First-principles data

Calculations on Li₄CrMoO₆ (C2, monoclinic) with r2SCAN+U shifted to the HSE06 gap yield a theoretical onset above band gap of 0.08 eV, an onset of direct absorption at 10 per μm of 3.21 eV, a direct absorption at 589 nm of 1.1 per μm and an efficiency of an ideal solar cell 0.5 μm thick by direct absorption of 14.8 %. Calculations on CaCo2O4 (Cmcm) with r2SCAN+U yield a volume of 10.4 Å³ per atom. With r²SCAN, we obtain for LaY₂Pd₂Al₇ (R-3m, rhombohedral) a bulk modulus of 96 GPa. Calculations on Sr₂TeO₅ (Pna2₁, orthorhombic) (temperature: 300) with Boltzmann equation in PET-MAD, on a structure that the potential relaxed and DFT didn't yield a mean lattice thermal conductivity at 300 K by the Boltzmann equation in a learned potential of 0.91 W/(m K), a mean lattice thermal conductivity with one isotope of each element at 300 K by the Boltzmann equation in a learned potential of 0.91 W/(m K), a mean width of the phonons, as a share of their frequency, at 300 K by the Boltzmann equation in a learned potential of 6.16 %, a share of the lattice thermal conductivity that is tunnelling between modes at 300 K by the Boltzmann equation in a learned potential of 50.23 %, a share of the heat-carrying phonons' scattering that is by four-phonon collisions at 300 K by the Boltzmann equation in a learned potential of 18.2 % and a free path beyond which half of the heat is carried at 300 K by the Boltzmann equation in a learned potential of 2.4 nm. Measurements on Sr2Cr3As2O2 (I4/mmm) at ambient pressure find an ordered moment of 3.1 μB (for Cr, 4 K, neutron powder diffraction). With mBEEF, we obtain for Sr₂Cr₃As₂O₂ (I-4m2, tetragonal) (at 4 GPa) a density of states within about 0.2 eV of the Fermi level of 0.291 states/eV per atom, a spin polarisation near the Fermi level of 15.46 % and a largest spin moment on one atom of 3.500 μB. With r²SCAN, we obtain for Hf₂TiTaN (P4/mmm, tetragonal) a mean Bader basin volume (Hf) of 15.7 Å³, a mean Bader basin volume (Ti) of 11.7 Å³, a mean Bader basin volume (Ta) of 27.7 Å³ and a mean Bader basin volume (N) of 11.4 Å³. With r²SCAN, we obtain for YCu6O8Cl (Fm-3m) an electrons per atom (filled shells, Y 4d) of 1.1, a band centre from the Fermi level (filled shells, Y 4d) of -4.53 eV, an electrons per atom (filled shells, Cu 3d) of 9.2, a band centre from the Fermi level (filled shells, Cu 3d) of -2.99 eV, an electrons per atom (filled shells, Cl 3p) of 5.7 and a band centre from the Fermi level (filled shells, Cl 3p) of -2.41 eV. Calculations on MgPt₄Zn₂Ge (P4/mmm, tetragonal) with r²SCAN yield a mean Bader charge (Mg) of 1.65 e, a mean Bader charge (Pt) of -0.87 e, a mean Bader charge (Zn) of 0.60 e and a mean Bader charge (Ge) of 0.63 e. Calculations on a Rh(001)/Al₂O₃(01−12) (corundum structure) stack with r2SCAN+rVV10 yield a spacing of 1.99 Å. With the RPA on formation and cohesion (on r2SCAN's orbitals), we obtain for ZrNiIr (P6₃/mmc, hexagonal) a cohesive energy by the RPA of 6.52 eV per atom. With AM05, we obtain for Al5P3Bi2 (R3m) (remark: doubtful: it includes the strain energy of another functional's geometry) a formation energy of -0.15 eV per atom. With r²SCAN, we obtain for the KGdPdO₃ (100) surface (C2/m, monoclinic) (top layer O, then GdO) an outer atoms move out from slab middle (O) of -0.04 Å. Calculations on Ag₂GeO₃ (P2₁2₁2₁, orthorhombic) with r²SCAN yield an isochoric specific heat at 298 K of 0.359 J/(g K). With HSE, we obtain for LiHSO4 (P21/c) a theoretical band gap of 8.25 eV. With r²SCAN, we obtain for Ca₃Au₈Al₃ (C2/m, monoclinic) a bulk modulus of 78 GPa. Calculations on K₂SbB₃O₈ (P2₁/c, monoclinic) with r²SCAN yield a formation energy of -2.32 eV per atom.